monoclinic Pt3 Te2 in C2/c, no. 15 | HSE06 hybrid DFT | computed E_gap 0.00 eV
monoclinic Co2 Nb4 Pt1 Se12 in C2/m, no. 12 | HSE06 hybrid DFT | computed E_gap 0.00 eV
C14H16N2O6Zn in P-1 | HSE06 hybrid DFT | computed E_gap 4.34 eV
trigonal Cl6 Cs2 Ir1 Na1 in P-3m1, no. 164 | HSE06 hybrid DFT | computed E_gap 3.64 eV
triclinic C16H11Cl3O5 in P-1, no. 2 | HSE06 hybrid DFT | computed E_gap 2.21 eV
MgRh2Zn in Fm-3m | r2SCAN meta-GGA | computed E_gap 0.00 eV
Cd5MgSe4Te2 in P3m1 | DFT (PBEsol) | computed E_gap 0.17 eV
rhombohedral Cd2 Sn1 Te5 Zn2 in R3m, no. 160 | evGW0@r²SCAN | computed E_gap 1.12 eV
monoclinic ordered GeSe0.5Te0.5 in P21/m, no. 11 | HSE06 hybrid DFT | computed E_gap 0.50 eV
monoclinic Cu5 Ge2 S7 in Cc, no. 9 | HSE06 hybrid DFT | computed E_gap 0.00 eV
triclinic C11H16N2O6Zn in P1, no. 1 | HSE06 hybrid DFT | computed E_gap 5.31 eV
tetragonal Ga1 Ni2 Ta3 in P4/mmm, no. 123 | r2SCAN meta-GGA | computed E_gap 0.00 eV
cubic GaSb, +2.4% biaxial strain parallel to (111), zero out-of-plane strain | r2SCAN meta-GGA (remark: doubtful: the gap is so narrow that the bands may be crossed or inverted) | computed E_gap 0.07 eV [experimental value: unstrained GaSb (zincblende, F-43m): band gap 0.81 eV (4 K)]
tetragonal Cs3 F6 In1 in I4/mmm, no. 139 | DFT-LDA | computed E_gap 4.65 eV
trigonal Cu1 Pt1 Rh1 in P3m1, no. 156 | HSE06 hybrid DFT | computed E_gap 0.00 eV
Hf2Sn3Se10 in C2/m | HSE06+D3(BJ) | computed E_gap 0.43 eV
orthorhombic Au2 Ba1 Ge1 S4 in Pban, no. 50 | HSE06 hybrid DFT | computed E_gap 2.48 eV
triclinic Ac1 Cu1 Ir1 O5 in P-1, no. 2 | HSE06 hybrid DFT | computed E_gap 1.49 eV
triclinic C26H32Cd2N6O12 in P-1, no. 2 | HSE06 hybrid DFT | computed E_gap 4.64 eV
La12Sn5S28 in P1 | HSE06 hybrid DFT | computed E_gap 2.41 eV
Sr2Ag2PtO2Se2 in I4/mmm | HSE06 hybrid DFT (remark: doubtful) | computed E_gap 0.52 eV
monoclinic Ag2CO3 | HSE06 hybrid DFT | computed E_gap 1.90 eV [experimental value: band gap 2.36 eV (monoclinic, powder, UV-vis diffuse reflectance)]
AuCu I, ε_[110] = -0.8%, uniaxial | DFT (PBEsol) | computed E_gap 0.00 eV
orthorhombic Cu1 Rh1 Zr1 in Imm2, no. 44 | r2SCAN meta-GGA | computed E_gap 0.00 eV
hexagonal Ag1 Al1 Zr1 in P63/mmc, no. 194, (11-20) surface, slab thickness = 9.1 Å | DFT-LDA | computed E_gap 0.00 eV
Bi1.267Sb0.733Te3 in R-3m, random alloy | HSE06 hybrid DFT | computed E_gap 0.67 eV
CdTlP3O6 in R3 | MGGAC | computed E_gap 4.16 eV
orthorhombic O7 P2 Pd1 Sr1 in Imma, no. 74 | HSE06 hybrid DFT | computed E_gap 2.54 eV
monoclinic Ba4 Br1 I1 Se2 in P2/m, no. 10 | HSE06 hybrid DFT | computed E_gap 0.00 eV
monoclinic F1 O6 P2 Sb1 in C2/c, no. 15 | HSE06 hybrid DFT | computed E_gap 5.34 eV
monoclinic Ba5 P8 in C2/m, no. 12 | HSE06 hybrid DFT | computed E_gap 1.47 eV
monoclinic Be4 Hg1 I10 in C2/m, no. 12 | DD-RSH-CAM with spin-orbit coupling | computed E_gap 4.02 eV